Formula  Symmetry  System  Functional  Remark  Result  experimental value
Ru4Y8N3  No. 123  wavelength: 633, thickness: 10  r2SCAN+rVV10  -  smallest principal value of ħω_p 1.03 eV; ωp,mid/ωp,max (principal values) 1; reflectance at 633 nm 43 %; LSPR quality factor −ε′/ε″ (λ = 633 nm) 0.01; CIE 1976 lightness (L*) 68; CIELAB red–green component 4  -
CrGaO3  No. 161  double counting: following, kelvin: 600  PBEsol+DMFT at 600 K  -  relative DMFT spectral weight of the magnetic ions at the poorer gap edge (taken as 0 for no gap or a gap set by a wide band) 82 %; mean persistent Cr moment (DMFT) 2.9 μB  -
CsCl-type CaPd  No. 221  -  DFT-r2SCAN  -  electronic density of states near the Fermi level (within about 0.2 eV) 0.368 states/eV per atom; Drude plasma energy ħω_p averaged over directions 4.793 eV; orientationally averaged ρλ figure of merit 17.29 10⁻¹⁶ Ω m²  -
zinc-blende AlAs  No. 216  -  DFT-PBEsol  -  average volume per atom 23 Å^3/atom  volume 22.67 Å³/atom (diffraction)
IO3  R-3  -  DFT-HSE06  -  theoretical bandgap 1.5 eV  -
Rb2SiF6  No. 225  -  DFT-r2SCAN  doubtful  hole effective mass (harmonic mean over directions) 8.905 m₀  -
LiSbN2  No. 166  -  DFT-r2SCAN  -  formation energy from the elements -0.1 eV atom⁻¹  -
WCu  P4/nmm  -  PET-OMAD-S (machine-learned potential)  -  stiffness matrix element C44 70.83 GPa; Poisson's ratio νH in the Hill approximation 0.348; longitudinal sound speed in the polycrystalline material 4.585 km s⁻¹; aggregate shear-wave velocity VS 2.212 km s⁻¹; Debye temperature derived from elastic moduli 308.2 K  -
InRh4As3  No. 44  -  r2SCAN with the coupling to phonons  -  linear specific heat coefficient at the r2SCAN level 5.92 mJ/(mol K²)  -
Lu4Ni2C5  Pmm2  -  DFT-r2SCAN  -  D_calc 10.13 g cm⁻³; energy relative to competing phases -22 meV/atom; cohesion energy 6.39 eV atom⁻¹; density of states at the Fermi level 0.20 per eV per atom  -
CuBi2O4Br  No. 12  without spin polarization  r2SCAN+rVV10  -  D_calc 7.90 g cm⁻³; cohesion energy 3.85 eV atom⁻¹  -
YBaAgTe3  No. 63  -  DFT-r2SCAN  -  net spin moment 0.0 μB per atom  -
B2NP  No. 187  -  DFT-r2SCAN  -  theoretical bandgap 0.5 eV  -
PtYb  No. 221  -  DFT-PBE  -  bulk modulus B0 90 GPa  -
Al2CuRu  No. 123  -  MACE-MPA-0 (machine-learned potential)  -  formation energy from the elements -0.5 eV atom⁻¹  -
VTcF6  Fm-3m  -  r2SCAN+U  -  D_calc 3.49 g cm⁻³  -
Hf2GeO6  C2/c  -  DFT-PBE  -  average volume per atom 11 Å^3/atom  -
ScInAl2N4  R3m  -  DFT-PBEsol  -  Debye temperature derived from elastic moduli 765.9 K  -
BeB2  F-43m  -  DFT-r2SCAN  -  D_calc 2.55 g cm⁻³; cohesion energy 5.40 eV atom⁻¹  BeB2 (hexagonal, P6/mmm): density 2.42 g/cm³ (theoretical density)
Os2KO6  No. 38  -  DFT-PBE  -  net spin moment 0.0 μB per atom  -
Rb2GeS3  No. 12  -  DFT-r2SCAN  -  average volume per atom 39 Å^3/atom  -
Ti2SiTe2  R-3m  -  DFT-PBE  -  average volume per atom 23 Å^3/atom  -
YKI3  No. 182  -  DFT-r2SCAN  -  D_calc 3.70 g cm⁻³; energy relative to competing phases 58 meV/atom; cohesion energy 3.27 eV atom⁻¹; density of states at the Fermi level 0.35 per eV per atom  -
Nb2TaTi  No. 99  -  DFT-PBEsol  -  lowest zone-center optical phonon frequency (negative if imaginary) 93.74 cm^-1  -
RbAlSe2  I-42d  -  DFT-HSE06  -  theoretical Eg^dir 3.71 eV  -
ordered GaP0.5As0.5  No. 166  -  DFT-r2SCAN  -  formation energy from the elements 0.0 eV atom⁻¹  -
ordered In0.75Ga0.25P  No. 115  -  DFT-PBEsol  -  theoretical bandgap 0.7 eV  In0.75Ga0.25P (P63mc): band gap 1.6 eV (nanostructure, 10 K, photoluminescence assigned to band-to-band emission)
CuTl2F4  No. 64  -  r2SCAN+rVV10  -  D_calc 7.91 g cm⁻³; energy relative to competing phases -4 meV/atom; cohesion energy 3.69 eV atom⁻¹  -
GaPtBa  No. 198  -  DFT-r2SCAN  -  D_calc 8.23 g cm⁻³; energy relative to competing phases -96 meV/atom; cohesion energy 4.44 eV atom⁻¹; density of states at the Fermi level 0.62 per eV per atom  -
BaP8  No. 2  -  DFT-r2SCAN  -  D_calc 3.09 g cm⁻³; energy relative to competing phases 140 meV/atom; cohesion energy 3.51 eV atom⁻¹  -
Rh3ScSi7  No. 167  -  DFT-r2SCAN  -  average volume per atom 15 Å^3/atom  volume 14.56 Å³/atom (diffraction)
Sc2KF7  No. 65  -  DFT-HSE06  -  average volume per atom 14 Å^3/atom  -